DFT results

At the r2SCAN+U level, Cs$_3$Pu$_2$Cl$_9$ (R-3c, #167) shows an E$_{hull}$ of 7 meV atom⁻¹ and a density of 4.21 g/cc. At the DFT (r2SCAN) level, HfFe2P2 (I4/mmm) shows an interband contribution to ε$_2$ at 3 eV of 12 and an interband contribution to ε$_2$ at 5 eV of 11. According to DFT (r2SCAN), Ca$_2$Ni$_3$Al$_9$ (Cmcm, #63) has a mean net atomic charge of Ca from Bader analysis of 1.22 e, a mean net atomic charge of Ni from Bader analysis of -3.10 e and a mean net atomic charge of Al from Bader analysis of 0.76 e. According to DFT (r2SCAN), Cu3Ti4O12 (Im-3) has a total magnetic moment per atom of 0.05 μB per atom. According to SCAN, PbTiAs2O8 (C2/m) has a median ħω of optical transitions of 7.064 eV. At the r2SCAN+rVV10 level, cubic Cu$_3$Au (100)/spinel MgIn$_2$S$_4$ (100) shows a shortest nearest-neighbor distance across the interface of 2.25 angstrom and a dipole potential step across the interface of -0.566 eV. At the SevenNet-l3i5 (machine-learned potential) level, Sb4Ta2O11 (P-1) shows an enthalpy of formation of -1.94 eV atom⁻¹. According to rVV10, C$_6$H$_{14}$O$_5$ (C2, #5) (at 1.5 GPa) (remark: without LO-TO splitting) has a highest optical phonon frequency at Γ of 3225 1/cm. According to r2SCAN+rVV10, KNdS2 (R-3m) has an average volume per atom of 27.4 Å³ per atom. Measurements on it find a volume of 27.39 Å³/atom (301 K, diffraction). At the DFT-PBEsol level, In$_5$GaAs$_6$ (P31m, #157) (cell parameters taken from In$_5$GaP$_6$) shows a calculated direct gap E$_g$,dir of 0.278 eV. At the DFT (r2SCAN) level, Cd2BeO3 (Cmc21) shows an E$_{hull}$ of 82 meV atom⁻¹, a crystal binding energy relative to isolated atoms of 4.16 eV atom⁻¹ and a density of 6.47 g/cc. According to hybrid DFT (HSE06), a Ga–Be defect pair (GaSb–BeGa) in GaSb (gallium antimonide) (remark: Ga_Sb(0) may not be converged) has a binding energy E$_b$ for Fermi level at the valence band maximum (energy cost of separating the pair) of 0.14 eV and a binding energy E$_b$ for neutral defects (energy cost of separating the pair) of 0.14 eV. According to DFT (r2SCAN), Sr2WO5 (C2/c) has a Sr-site V$_{zz}$ of 8.67 ×10²¹ V/m², a Sr quadrupolar asymmetry parameter η$_Q$ of 0.17, a magnitude of the Sr quadrupole coupling constant of 63.9 MHz, a Sr NQR frequency ν$_{NQR}$ (highest line) of 10.6 MHz, a W-site V$_{zz}$ of 34.9 ×10²¹ V/m² and a W quadrupolar asymmetry parameter η$_Q$ of 0.56. According to DFT (r2SCAN), Bi$_2$(SeO$_3$)$_3$ (bismuth selenite) (P2$_1$/c, #14) (T = 300 K) has a κ$_{lat}$ of 0.96 W m-1 K-1, an isotopically pure lattice thermal conductivity of 0.96 W m-1 K-1, a κ$_{lat}$ (grain size 100 nm) of 0.84 W m-1 K-1, a lattice thermal diffusivity α$_L$ of 0.46 mm²/s, a C$_V$/V of 2.09 MJ/(m³ K) and a heat-capacity-weighted relative anharmonic linewidth (% of phonon frequency) of 3.8. According to r2SCAN+rVV10, O in an interstitial position (O$_{\mathrm{i}}$) in Ta$_4$BTe$_8$ (Pbam, #55) has a ΔV$_{rel}$(O_i) of 27.0 Å3 and a change in total magnetic moment of the cell on adding one O atom of 0.00 μ_B. According to r2SCAN's bands fitted to HSE06's (with spin-orbit coupling), MgZnTeS (R3m, #160) has an E$_{CBM}$ − E$_{VBM}$ of the bands used (HSE06+SOC) of 2.12 eV. According to r2SCAN+rVV10, amorphous Se-Te-Ge-Si (9 at.% Te, 8 at.% Ge and 8 at.% Si, balance Se) (remark: a learned potential made the glass) has a density of 4.208 g/cc, a Young's modulus E of 14.102 GPa, a ⟨CN⟩ of 2.347, an average bond length of 2.386 angstrom and a formation energy of -0.102 eV atom⁻¹. At the DFT (r2SCAN) level, Gd$_2$HfO$_5$ (Cmcm, #63) shows a magnitude of the Hf quadrupole coupling constant of 1616 MHz and a Hf NQR frequency ν$_{NQR}$ (highest line) of 309 MHz. According to DFT (r2SCAN), Mg$_3$HgS$_2$Se$_2$ (Pmm2, #25) has an enthalpy of formation of -1.22 eV atom⁻¹. According to r2SCAN+rVV10, Gd2AsIBr (P3m1, No. 156) has a size of the spin moment per gadolinium atom with spin-orbit interaction included of 7.02 μ_B. At the DFT (r2SCAN) level, a chemically disordered alloy of Ge$_x$Pt$_{1-x}$O$_2$ (x = 0.5) (P4$_2$/mnm, #136) (remark: The cell didn't keep the structure that is given, since the atoms of one kind of site moved 0.14 Å together, so its values are those of a distorted form) shows an E$_{mix}$ of 2.1 meV atom⁻¹, an enthalpic interaction parameter of 0.025 eV per shared site, a net spin magnetic moment per atom of 0.00 μB per atom, a density of 9.11 g/cc and a unit-cell volume increase over the Vegard value of -0.1 %. According to r2SCAN+rVV10, Li$_2$HgSI$_2$ (Cmc2$_1$, #36) has a valence-band separation E$_{v1}$ − E$_{v2}$ of 0.00 eV. At the DFT (r2SCAN) level, Y8NSe3S3 (R-3m) shows an enthalpy of formation of -1.93 eV atom⁻¹. According to r2SCAN shifted to the HSE06 gap, Na$_5$Nd$_4$Si$_4$O$_{16}$F (I-4, #82) has an index of refraction at 589 nm for light polarized perpendicular to the c-axis of 1.73 and a refractive index n in the crystallographic c direction at λ = 589 nm of 1.72.